Calculated properties

Pd2Au2Zn5 (P-1)
functional: DFT-r2SCAN
small-sphere absorption in water over the 400–700 nm range: 22 μm²/μm³
small-sphere absorption in water over the 700–1350 nm range: 3.1 μm²/μm³

TiAl3 (I4/mmm)
functional: DFT-r2SCAN
mean CLTE (100 K): 4.3 10⁻⁶/K
mean CLTE (200 K): 8.8 10⁻⁶/K
mean CLTE (300 K): 10.3 10⁻⁶/K
mean CLTE (400 K): 11.0 10⁻⁶/K
mean CLTE (500 K): 11.3 10⁻⁶/K
mean CLTE (700 K): 11.6 10⁻⁶/K

MgTe2(110) deposited on TiPtGe(110)
functional: r2SCAN+rVV10
separation work: 1.96 J m-2
d_min (film–substrate): 2.72 Å
interface dipole: 0.577 eV

Y2PdPt (P21/m)
functional: DFT-r2SCAN
small-sphere absorption in water over the 400–700 nm range: 19 μm²/μm³
small-sphere absorption in water over the 700–1350 nm range: 6.9 μm²/μm³

SrGa2Te2Se2 (Cccm), 300 K
functional: r2SCAN+rVV10
phonon thermal conductivity along the a axis: 2.5 W m-1 K-1
κ_L along b: 1.2 W m-1 K-1
lattice thermal conductivity along the c axis: 1.1 W m-1 K-1

orthorhombic bismuth ferrite
functional: r2SCAN+U
band gap pressure coefficient: 1.8 meV/GPa
calculated band-gap deformation potential dE_g/d ln V: -0.33 eV
calculated direct-gap volume deformation potential a_V: -0.35 eV
relative change in magnetic moment per unit volumetric strain, (dM/M)/(dV/V): 0.11
bulk modulus (K): 181 GPa
experimental value: BiFeO3 (R3c): bulk modulus 100 GPa (powder, synchrotron XRD in a diamond anvil cell at room temperature); BiFeO3 (rhombohedral, R3c): pressure slope of the gap -58 meV/GPa (single crystal, below 3.4 GPa, optical absorption under pressure)

NaLiMg2Al(PO4)3 (Iba2)
functional: DFT-r2SCAN
optical permittivity ε_opt: 2.71
minimum optical vibrational frequency: 38 1/cm
maximum zone-center phonon frequency with LO-TO splitting: 1183 1/cm

Si0.65Na0.3B0.05O1.525 glass
functional: r2SCAN+rVV10
remark: a learned potential made the glass; this method failed its lab check; its conductivities tend to be low
harmonic Allen-Feldman heat conductivity at 300 K: 0.817 W m-1 K-1
thermal diffusivity α at 300 K: 0.426 mm²/s

crystalline Ti3Nb electrode on amorphous Al2O3, with 4.5 O/nm² at the interface
functional: DFT-r2SCAN
remark: a learned potential made the glass; this method failed its lab check
EWF: 4.025 eV

CaSn2Se3 (P-3m1)
functional: r2SCAN+rVV10 shifted to the HSE06 gap
calculated offset of the absorption onset above the band gap: 0.56 eV
threshold energy for direct absorption of 10 per micrometer: 1.98 eV
direct optical absorption coefficient α at λ = 589 nm: 15 per μm
ideal PCE at 0.5 μm absorber thickness (direct transitions only): 15.2 %

TaIr2Zn (Pmmm)
functional: DFT-r2SCAN
real permittivity ε′ at 633 nm: 9.5
ε″(633 nm): 22

MgSc2HfN4 (P2/m)
functional: HSE06 with spin–orbit coupling
intrinsic σ/τ at 600 K: 0.0045 ×10¹⁸ per Ω m s
intrinsic σ/τ at 900 K: 0.093 ×10¹⁸ per Ω m s

Sr6PtAg2N (P21/c)
functional: DFT-r2SCAN
heat of formation: -0.46 eV atom⁻¹

Sc2MgPt3 (P4/mmm)
functional: DFT-r2SCAN
small-sphere absorption in water over the 400–700 nm range: 32 μm²/μm³
small-sphere absorption in water over the 700–1350 nm range: 4.7 μm²/μm³

SiO2(101) (I-42d) deposited on ZrSiO4(110)
functional: r2SCAN+rVV10
d_min (film–substrate): 1.66 Å

Al2BiSbTe4 (P2/m)
functional: DFT-HSE06
average DOS within approximately ±0.2 eV of the Fermi level: 0.373 states/eV per atom